Compound; Space group; Case; expt.; Theory; Result
IrO2; P42/mnm; at 3 GPa; "IrO2 (P42/mnm) at ambient pressure: linear thermal expansion coefficient = 3.8 10⁻⁶/K (in the basal plane, 300 K), heat capacity = 57.3 J/(mol K) (298 K); IrO2 (tetragonal, P42/mnm) at ambient pressure: standard entropy = 51 J/(mol K) (298 K)"; PET-OMAD-S (machine-learned potential); "minimum optical phonon frequency ω_min at the Γ point (imaginary modes negative) 156.9 cm-1; average linear CTE at room temperature 2.086 ppm/°C; overall Grueneisen parameter (T = 300 K) 0.675; isobaric heat capacity at room temperature 51.42 J/(mol K); entropy S at T = 298.15 K 49.14 J/(mol K)"
B₂CLaNi₂; I4/mmm, tetragonal; -; -; GGA-PBEsol; "minimum optical phonon frequency ω_min at the Γ point (imaginary modes negative) 142.2 cm-1; average linear CTE at room temperature 7.604 ppm/°C; overall Grueneisen parameter (T = 300 K) 1.458; isobaric heat capacity at room temperature 117.66 J/(mol K); entropy S at T = 298.15 K 128.04 J/(mol K)"
AsGa₃P₂; I4̄m2, tetragonal; -; -; GGA-PBEsol; "minimum optical phonon frequency ω_min at the Γ point (imaginary modes negative) 79.17 cm-1; average linear CTE at room temperature 5.446 ppm/°C; overall Grueneisen parameter (T = 300 K) 0.728; isobaric heat capacity at room temperature 134.46 J/(mol K); entropy S at T = 298.15 K 171.12 J/(mol K)"
Ga₂Se₃; R3̄c, rhombohedral; -; "Ga2Se3 (cubic zinc blende with disordered cation vacancies, F-43m): standard entropy = 183.2 J/(mol K) (powder, 298 K, integration of measured heat capacity); Ga2Se3 (monoclinic, Cc): linear thermal expansion coefficient = 8.9 10⁻⁶/K; Ga2Se3 (α, F-43m): heat capacity = 116.3 J/(mol K) (298 K)"; GGA-PBEsol; "minimum optical phonon frequency ω_min at the Γ point (imaginary modes negative) 52.94 cm-1; average linear CTE at room temperature 13.30 ppm/°C; overall Grueneisen parameter (T = 300 K) 1.568; isobaric heat capacity at room temperature 122.00 J/(mol K); entropy S at T = 298.15 K 190.30 J/(mol K)"
BPSe4; I-4; -; -; PET-OMAD-S (machine-learned potential); "minimum optical phonon frequency ω_min at the Γ point (imaginary modes negative) 69.04 cm-1; average linear CTE at room temperature 6.188 ppm/°C; overall Grueneisen parameter (T = 300 K) 0.320; isobaric heat capacity at room temperature 128.88 J/(mol K); entropy S at T = 298.15 K 184.80 J/(mol K)"
BiCoZr; F4̄3m, cubic; -; -; GGA-PBEsol; "minimum optical phonon frequency ω_min at the Γ point (imaginary modes negative) 178.7 cm-1; average linear CTE at room temperature 8.462 ppm/°C; overall Grueneisen parameter (T = 300 K) 1.677; isobaric heat capacity at room temperature 71.55 J/(mol K); entropy S at T = 298.15 K 100.11 J/(mol K)"
InN; -; -; linear thermal expansion coefficient = 3.8 10⁻⁶/K (wurtzite, 298 K), linear thermal expansion coefficient = 3.8 10⁻⁶/K (in the basal plane, 295 K), linear thermal expansion coefficient = 2.9 10⁻⁶/K (along c), heat capacity = 38.64 J/(mol K) (297 K, differential scanning calorimetry); GGA-PBEsol; "minimum optical phonon frequency ω_min at the Γ point (imaginary modes negative) 83.71 cm-1; average linear CTE at room temperature 3.817 ppm/°C; α⊥c(300 K) 3.908 ppm/°C; αc at room temperature 3.634 ppm/°C; overall Grueneisen parameter (T = 300 K) 0.735; isobaric heat capacity at room temperature 39.32 J/(mol K)"
A15 GeV₃; -; -; standard entropy = 114.4 J/(mol K) (cubic, 298 K); GGA-PBEsol; "minimum optical phonon frequency ω_min at the Γ point (imaginary modes negative) 126.3 cm-1; average linear CTE at room temperature 7.750 ppm/°C; overall Grueneisen parameter (T = 300 K) 1.550; isobaric heat capacity at room temperature 95.92 J/(mol K); entropy S at T = 298.15 K 109.76 J/(mol K)"
NaScS2; R-3m; -; -; GGA-PBEsol; "minimum optical phonon frequency ω_min at the Γ point (imaginary modes negative) 142.3 cm-1; average linear CTE at room temperature 16.33 ppm/°C; α⊥c(300 K) 13.21 ppm/°C; αc at room temperature 22.57 ppm/°C; overall Grueneisen parameter (T = 300 K) 1.406; isobaric heat capacity at room temperature 93.12 J/(mol K)"
NbTaW2; P4/mmm; -; -; GGA-PBEsol; "minimum optical phonon frequency ω_min at the Γ point (imaginary modes negative) 143.9 cm-1; average linear CTE at room temperature 5.325 ppm/°C; overall Grueneisen parameter (T = 300 K) 1.709; isobaric heat capacity at room temperature 97.00 J/(mol K); entropy S at T = 298.15 K 132.28 J/(mol K)"
HfTa2C3; I4/mmm; -; -; PET-OMAD-S (machine-learned potential); "minimum optical phonon frequency ω_min at the Γ point (imaginary modes negative) 126.7 cm-1; average linear CTE at room temperature 5.734 ppm/°C; overall Grueneisen parameter (T = 300 K) 1.777; isobaric heat capacity at room temperature 112.02 J/(mol K); entropy S at T = 298.15 K 129.84 J/(mol K)"
GaInN₂; I4̄2d, tetragonal; -; -; PET-OMAD-S (machine-learned potential); "minimum optical phonon frequency ω_min at the Γ point (imaginary modes negative) 133.6 cm-1; average linear CTE at room temperature 4.163 ppm/°C; overall Grueneisen parameter (T = 300 K) 0.808; isobaric heat capacity at room temperature 75.68 J/(mol K); entropy S at T = 298.15 K 80.80 J/(mol K)"
TiW₂; I4/mmm, tetragonal; -; -; GGA-PBEsol; "minimum optical phonon frequency ω_min at the Γ point (imaginary modes negative) 157.7 cm-1; average linear CTE at room temperature 5.717 ppm/°C; overall Grueneisen parameter (T = 300 K) 1.538; isobaric heat capacity at room temperature 72.45 J/(mol K); entropy S at T = 298.15 K 95.43 J/(mol K)"
zircon-type O₄PY; -; -; linear thermal expansion coefficient = 5.4 10⁻⁶/K (xenotime, high-temperature XRD), linear thermal expansion coefficient = 5.9 10⁻⁶/K (zircon, along c, 293 to 793 K, high-temperature XRD), heat capacity = 103.81 J/(mol K) (298 K); GGA-PBEsol; "minimum optical phonon frequency ω_min at the Γ point (imaginary modes negative) 112.1 cm-1; average linear CTE at room temperature 4.630 ppm/°C; α⊥c(300 K) 4.338 ppm/°C; αc at room temperature 5.215 ppm/°C; overall Grueneisen parameter (T = 300 K) 0.847; isobaric heat capacity at room temperature 100.62 J/(mol K)"
C₃Si₂Ta; I4̄m2, tetragonal; -; -; GGA-PBEsol; "minimum optical phonon frequency ω_min at the Γ point (imaginary modes negative) 145.4 cm-1; isobaric heat capacity at room temperature 99.06 J/(mol K); entropy S at T = 298.15 K 94.92 J/(mol K)"
AuGaLi₂; F4̄3m, cubic; -; -; PET-OMAD-S (machine-learned potential); "minimum optical phonon frequency ω_min at the Γ point (imaginary modes negative) 133.8 cm-1; average linear CTE at room temperature 21.72 ppm/°C; overall Grueneisen parameter (T = 300 K) 1.719; isobaric heat capacity at room temperature 91.88 J/(mol K); entropy S at T = 298.15 K 123.28 J/(mol K)"